* C₄H₅N₃O₅ (space group Cmc2₁, no. 36): r²SCAN+rVV10 energy above hull (E_hull) 207 meV atom⁻¹, cohesive energy (E_coh) 4.80 eV per atom, ρ 1.87 g/cm³
* ZnNpF₆ (space group Fm-3m, no. 225): r2SCAN Np local moment 2.58 Bohr magnetons
* LaSc2Si3 (space group P4/mmm), on the lattice of LaSc2Al3: rMS-RPBEl theoretical E_gap 0.00 eV
* Tm₅Ir₂ (space group C2/c, no. 15): r2SCAN Fermi-level DOS including spin-orbit effects 0.74 per eV per atom
* RbAu(SeO₄)₂ (space group C2/m, no. 12): r2SCAN centre of the most intense infrared absorption band 669 cm-1, band strength A of the most intense IR absorption 2411 km/mol, summed IR intensity ΣI_IR 5383 km/mol, max. polar LO freq. 995 cm-1
* Na₂CaP₂S₆·8H₂O (space group C2/c, no. 15), missing H atom, Wyckoff site 8f, x = 0.14, y = 0.5, z = 0.8: r²SCAN+rVV10 with HSE06 band edges (+/-) thermodynamic transition level above the valence band edge 1.50 eV, (+/-) thermodynamic transition level below the conduction band edge 2.97 eV
* Sr2Zr7O16 (space group R-3): r2SCAN frequency of the strongest Raman-active phonon 309 cm-1, Raman peak area percent (strongest line) 10, Raman efficiency of the strongest peak 58 ×10⁻⁹ per cm per sr, Raman efficiency summed over all modes 550 ×10⁻⁹ per cm per sr, average high-frequency dielectric constant ε_∞ 4.47
* Ni₆Si₂B (space group P-62m, no. 189): r2SCAN g(E_F) 0.41 per eV per atom
* NiGaSn(100) surface (space group Pnma, no. 62), NSP calculation: r2SCAN surface energy γ 0.91 J m⁻²
* Ga15Sn8TaO32 (space group P1), (101) surface: r2SCAN surface energy γ 0.58 J m⁻²
* wolframite-type ScNbO₄, Cl at the O position, Wyckoff position 4g (0.24, 0.11, 0.59): HSE06 (remark: further charges may be stable) zero-phonon line (ZPL) for hole capture at q = 0 4.11 eV, Franck–Condon relaxation energy on hole trapping by the 0 charge state 0.97 eV, mean phonon energy E_ph for capture of a hole by the 0 charge state 79 meV, lower bound on the electron–phonon coupling strength (Huang–Rhys S) for hole capture at defect charge 0 12.3, ΔE_b (classical, nonradiative hole capture, q = 0) 2.54 eV, peak photon energy emitted if hole capture by the 0 charge state is radiative 3.14 eV
* Y3Pd2 (space group R-3): r2SCAN ħω_p 1.88 eV, RMS Fermi velocity 1.81 ×10⁵ m/s, λ × ρ_0 27.4 ×10⁻¹⁶ Ω m², minimum unscreened plasma frequency 1.76 eV, ħω_p (max) 2.09 eV, electrical resistivity times electron mean free path (ρ·λ) for transport along the best axis 22.3 ×10⁻¹⁶ Ω m²
* MoNi₅Al₄ (space group P4/mmm, no. 123), (001) in-plane biaxial strain of +1.5%: MVS N(E) within ~0.2 eV of E_F 0.627 states/eV per atom
* V₃WMo₃ (space group P2₁/m, no. 11): r2SCAN CIE L* 81, a* 0.00, yellowness (b*) 2, chroma C* 2
* Ca4Al6O12Te (space group I-43m), temperature: 300: PBEsol PBEsol-BTE ratio of four-phonon to total scattering for heat-transporting modes at T = 300 K 18.1 %
* AgAuIn₄ (space group P-3m1, no. 164), periodic 2/2 multilayer: r²SCAN+SOC theoretical E_gap 0.00 eV
* B2 RuAl: LDA E_f -0.65 eV per atom [expt.: formation enthalpy = -0.5649 eV/atom (calorimetry)]
* C24H28Co2 (space group P-1): r²SCAN+rVV10 Pugh ratio (K/G) 1.69, speed of longitudinal sound waves 3.55 km/s, sound velocity v_T (shear mode) 2.04 km/s, average speed of sound 2.27 km/s, θ_Debye 329 K, glass limit of κ_lat 1.0 W/(m K)
* NiCuZnAl (space group F-43m, no. 216), in the PdCuZnAl lattice: r²SCAN+rVV10 theoretical E_gap 0.00 eV
* ZnInSb₂ (space group I-42d, no. 122): r²SCAN+rVV10 optical reflectivity R at 450 nm 30 %, optical reflectivity R at 550 nm 26 %, optical reflectivity R at 633 nm 15 %, optical reflectivity R at 650 nm 14 %
* NaYO2 (space group C2/c), neutral Na vacancy (site 2 of 2), 32-atom cell: SOGGA total spin magnetic moment of the cell 0.997 Bohr magnetons, largest on-site spin moment 0.155 Bohr magnetons
* VTe₂ (space group P6₃mc, no. 186), pressure: 1 GPa: rev-vdW-DF2 average volume per atom 24.4 Å3/atom [expt.: VTe2 (C2/m) at ambient pressure: volume = 24.47 Å³/atom (diffraction)]
* terlinguaite (Hg₂OCl): r2SCAN lattice vibrational free energy at 50 K 31 meV atom⁻¹, lattice vibrational free energy at 100 K 24 meV atom⁻¹, lattice vibrational free energy at 200 K -1 meV atom⁻¹, lattice vibrational free energy at 298 K -37 meV atom⁻¹, lattice vibrational free energy at 600 K -189 meV atom⁻¹, lattice vibrational free energy at 1000 K -450 meV atom⁻¹
* Ca2TiRuO6 (space group P21/c): HSE06 theoretical E_gap 0.78 eV